Calculated properties

Compound  Space group  Case  Method  Result  experiment
Cu₂ZnGeS₄(110) [I4̄2m]/YNiSb(110) [F4̄3m] interface  -  -  r2SCAN+rVV10  interfacial work of separation 1.70 J/m^2; smallest cross-interface atomic separation 2.32 Å; interface dipole 1.56 eV  -
La₃Mg₂Pt₃  #193  -  r²SCAN  absolute value of eQV_zz/h at the magnesium nucleus 0.659 MHz; highest nuclear quadrupole resonance frequency of magnesium 0.198 MHz  -
triclinic CaGe₂O₅  -  -  r²SCAN  α_e 1.64; electron polaron binding energy 119 meV; electron polaron effective mass 0.49 m₀; Fröhlich electron-phonon coupling parameter for holes 5.06; hole polaron binding energy 390 meV; ⟨ħω_LO⟩ 71 meV  -
ZrTi3Mo2  P4/mmm  -  r²SCAN  Drude plasma energy ħΩ_p 4.55 eV; r.m.s. Fermi speed 3.00 ×10⁵ m/s; product of electrical resistivity ρ and carrier mean free path λ 7.67 ×10⁻¹⁶ Ω m²; smallest intraband plasma frequency 3.21 eV; ω_p,max 5.09 eV; resistivity × MFP along the best axis 6.10 ×10⁻¹⁶ Ω m²  -
BaMgRu2O8  P-3  -  r²SCAN  largest on-site spin moment (sphere-integrated) 0.80 μB  -
BaLa₂SnO₆  #146  +1.5% strain applied along the [0001] axis  RS-DDH  calculated minimum vertical band gap 5.729 eV  -
ZrNb2WO4(AsO4)4  P4  -  r2SCAN+rVV10  calculated density 5.17 g/cm3; cohesive energy (E_coh) 5.59 eV/atom  -
Ca₂GeSiN₄  #82  V_Ca center, on the 2c site with fractional coordinates (0, 0.5, 0.25)  r2SCAN with HSE06 band edges  zero-phonon energy for electron capture at a centre of charge -1 3.96 eV; reorganisation energy λ for electron capture by a centre of charge -1 0.77 eV; average phonon energy for electron capture in charge state -1 64 meV; lower bound to the Huang-Rhys S factor for electron capture at a centre in charge state -1 12.0; classical barrier for electron capture by multiphonon emission at a center of charge -1 3.32 eV; photoluminescence peak energy for radiative recombination of a conduction-band electron with the defect in charge state -1 3.19 eV  -
W3MoSe4S4  P-6m2  (0001) surface, ending in S over W, S, Se and Mo, from the bulk band edges  HSE  surface electron affinity 4.18 eV  -
Ca₃MgAl₈  #160  -  anisotropic Eliashberg theory in r2SCAN  T_c (anisotropic Eliashberg, r2SCAN, any SOC correction included) 0.7 K  -
RuSi  #216  -  r2SCAN-L  calculated energy gap 0.32 eV  RuSi (P213): band gap = 0.26 eV (electrical transport)
LaRhAu₂  #139  -  r²SCAN  calculated fundamental gap including spin–orbit effects 0.00 eV  -